Values from experiment

As measured, YCoB5O10 (P21/c, Z = 4, diffraction) is found to have a unit-cell volume of 607 Å³.

Na3PO4 (low-temperature, P-421c, Z = 8, powder, X-ray and neutron diffraction) was studied experimentally, and its unit-cell volume equals 796.5 Å³.

ZrB2 (C32, P6/mmm, 3 atoms per cell, 65.3 at% B) was studied experimentally, and its unit-cell volume equals 30.71 Å³.

As measured, Te2Rh3 (Cmcm, Z = 4, diffraction) is found to have a unit-cell volume of 354 Å³.

As measured, HoBa2Cu3O6 (tetragonal, P4/mmm, 12 atoms per cell, oxygen-deficient) is found to have a unit-cell volume of 175.7 Å³.

DyGa3 (Pm-3m, Z = 1, diffraction) was studied experimentally, and its unit-cell volume equals 77.91 Å³.

As measured, Ba3MnTa2O9 (perovskite, P-3m1, Z = 1, ceramic) is found to have a unit-cell volume of 209.5 Å³.

Sr2SnH8O8 (P21/c, 38 atoms per cell, diffraction) was studied experimentally, and its unit-cell volume equals 374.7 Å³.

As measured, YbFBr (PbFCl type, P4/nmm, Z = 2) is found to have a unit-cell volume of 119.7 Å³.

LiF (Fm-3m, Z = 4) was studied experimentally, and its unit-cell volume equals 65.35 Å³.

As measured, ZrHg3Se2Br6 (P21/c, 24 atoms per cell, diffraction) is found to have a unit-cell volume of 717.2 Å³.

As measured, Ca6Ag16N (Im-3m, Z = 2, diffraction) is found to have a unit-cell volume of 936.7 Å³.

Na5Tb(WO4)4 (I41/a, 104 atoms per cell, single crystal, 300 K, single-crystal XRD) was studied experimentally, and its unit-cell volume equals 1497 Å³.

As measured, ErMn2O5 (Pbam, 32 atoms per cell, diffraction) is found to have a unit-cell volume of 345.1 Å³.

As measured, BaGa2H2 (P-3m1, Z = 1, diffraction) is found to have a unit-cell volume of 87.01 Å³.

Nd2O3 (hexagonal La2O3 type, P-3m1, Z = 1, 299 K) was studied experimentally, and its unit-cell volume equals 76.15 Å³.

As measured, LiGaI3 (P21/m, Z = 4, diffraction) is found to have a unit-cell volume of 686.4 Å³.

As measured, Nd4InSbS9 (P43212, Z = 8, 293 K, diffraction) is found to have a unit-cell volume of 2823 Å³.

As measured, BaNd2ZnO5 (I4/mcm, 36 atoms per cell, diffraction) is found to have a unit-cell volume of 530 Å³.

As measured, LuAl2 (Fd-3m, 24 atoms per cell, powder XRD) is found to have a unit-cell volume of 464.1 Å³.

Be2Cu (MgCu2 type, Fd-3m, Z = 8, Be-rich) was studied experimentally, and its unit-cell volume equals 205.3 Å³.

Sb2Te3 (rhombohedral layered tetradymite type, R-3m, hexagonal axes, Z = 3, 300 K, hexagonal setting, powder XRD) was studied experimentally, and its unit-cell volume equals 480.4 Å³.

As measured, Rh2MgO4 (spinel, Fd-3m, 56 atoms per cell) is found to have a unit-cell volume of 620 Å³.

Nd2Ru2O7 (Fd-3m, 88 atoms per cell) was studied experimentally, and its unit-cell volume equals 1106 Å³.